Computed values

Calculations on HfZr2Se6 (space group P-3m1) with r²SCAN+rVV10 yield a heat capacity at constant volume (50 K) of 74.7 J/(mol K), a heat capacity at constant volume (100 K) of 155.7 J/(mol K), a heat capacity at constant volume (200 K) of 203.4 J/(mol K), a heat capacity at constant volume (298 K) of 214.2 J/(mol K), a heat capacity at constant volume (600 K) of 222.3 J/(mol K) and a heat capacity at constant volume (1000 K) of 223.2 J/(mol K).
Calculations on MgGaF5 (space group C2221) with DFT-r2SCAN yield a heat capacity at constant volume (50 K) of 16.8 J/(mol K), a heat capacity at constant volume (100 K) of 56.0 J/(mol K), a heat capacity at constant volume (200 K) of 114.1 J/(mol K), a heat capacity at constant volume (298 K) of 140.7 J/(mol K), a heat capacity at constant volume (600 K) of 164.5 J/(mol K) and a heat capacity at constant volume (1000 K) of 170.8 J/(mol K).
Calculations on Ba3WO6 (tribarium tungstate) (space group R-3, no. 148) with DFT-r2SCAN yield a heat capacity at constant volume (50 K) of 57 J/(mol K), a heat capacity at constant volume (100 K) of 113 J/(mol K), a heat capacity at constant volume (200 K) of 177 J/(mol K), a heat capacity at constant volume (298 K) of 208 J/(mol K), a heat capacity at constant volume (600 K) of 237 J/(mol K) and a heat capacity at constant volume (1000 K) of 245 J/(mol K).
With r²SCAN+U+rVV10, we obtain for TiCl3 (titanium trichloride) (space group C2/c, no. 15) a heat capacity at constant volume (50 K) of 25.2 J/(mol K), a heat capacity at constant volume (100 K) of 55.2 J/(mol K), a heat capacity at constant volume (200 K) of 82.4 J/(mol K), a heat capacity at constant volume (298 K) of 91.2 J/(mol K), a heat capacity at constant volume (600 K) of 97.6 J/(mol K) and a heat capacity at constant volume (1000 K) of 98.8 J/(mol K). In the lab, TiCl3 (R-3) shows a heat capacity of 97.2 J/(mol K) (298.15 K, evaluated compilation).
Calculations on Cr2O6SnSr (space group R3, no. 146) with r²SCAN+U yield a heat capacity at constant volume (50 K) of 21 J/(mol K), a heat capacity at constant volume (100 K) of 66 J/(mol K), a heat capacity at constant volume (200 K) of 146 J/(mol K), a heat capacity at constant volume (298 K) of 189 J/(mol K), a heat capacity at constant volume (600 K) of 231 J/(mol K) and a heat capacity at constant volume (1000 K) of 243 J/(mol K).
Calculations on As4BaMg5 (space group P-3m1, no. 164) with DFT-r2SCAN yield a heat capacity at constant volume (50 K) of 70 J/(mol K), a heat capacity at constant volume (100 K) of 153 J/(mol K), a heat capacity at constant volume (200 K) of 215 J/(mol K), a heat capacity at constant volume (298 K) of 233 J/(mol K), a heat capacity at constant volume (600 K) of 245 J/(mol K) and a heat capacity at constant volume (1000 K) of 248 J/(mol K).
Calculations on O3TiV (space group R3c, no. 161) with r²SCAN+U yield a heat capacity at constant volume (50 K) of 6.0 J/(mol K), a heat capacity at constant volume (100 K) of 29.0 J/(mol K), a heat capacity at constant volume (200 K) of 72.0 J/(mol K), a heat capacity at constant volume (298 K) of 94.5 J/(mol K), a heat capacity at constant volume (600 K) of 115.5 J/(mol K) and a heat capacity at constant volume (1000 K) of 121.5 J/(mol K).
With DFT-r2SCAN, we obtain for GeO6Se2 (space group Pa-3, no. 205) a heat capacity at constant volume (50 K) of 26.1 J/(mol K), a heat capacity at constant volume (100 K) of 67.5 J/(mol K), a heat capacity at constant volume (200 K) of 126.0 J/(mol K), a heat capacity at constant volume (298 K) of 161.1 J/(mol K), a heat capacity at constant volume (600 K) of 203.4 J/(mol K) and a heat capacity at constant volume (1000 K) of 216.0 J/(mol K).
Calculations on BSe3Tl (space group Cc, no. 9) with DFT-r2SCAN yield a heat capacity at constant volume (50 K) of 53.0 J/(mol K), a heat capacity at constant volume (100 K) of 77.5 J/(mol K), a heat capacity at constant volume (200 K) of 99.0 J/(mol K), a heat capacity at constant volume (298 K) of 109.5 J/(mol K), a heat capacity at constant volume (600 K) of 120.0 J/(mol K) and a heat capacity at constant volume (1000 K) of 123.0 J/(mol K).
Calculations on MnS6Sc2Zr (space group R3, no. 146) with DFT-r2SCAN yield a heat capacity at constant volume (50 K) of 50 J/(mol K), a heat capacity at constant volume (100 K) of 130 J/(mol K), a heat capacity at constant volume (200 K) of 204 J/(mol K), a heat capacity at constant volume (298 K) of 227 J/(mol K), a heat capacity at constant volume (600 K) of 244 J/(mol K) and a heat capacity at constant volume (1000 K) of 247 J/(mol K).
With r²SCAN+rVV10, we obtain for MgH2P2O6·4H2O (space group P-1, no. 2) a heat capacity at constant volume (50 K) of 44 J/(mol K), a heat capacity at constant volume (100 K) of 115 J/(mol K), a heat capacity at constant volume (200 K) of 223 J/(mol K), a heat capacity at constant volume (298 K) of 297 J/(mol K), a heat capacity at constant volume (600 K) of 407 J/(mol K) and a heat capacity at constant volume (1000 K) of 467 J/(mol K).
Calculations on half-Heusler NbRhSn with DFT-r2SCAN yield a heat capacity at constant volume (50 K) of 17.4 J/(mol K), a heat capacity at constant volume (100 K) of 45.6 J/(mol K), a heat capacity at constant volume (200 K) of 65.4 J/(mol K), a heat capacity at constant volume (298 K) of 70.2 J/(mol K), a heat capacity at constant volume (600 K) of 73.8 J/(mol K) and a heat capacity at constant volume (1000 K) of 74.4 J/(mol K).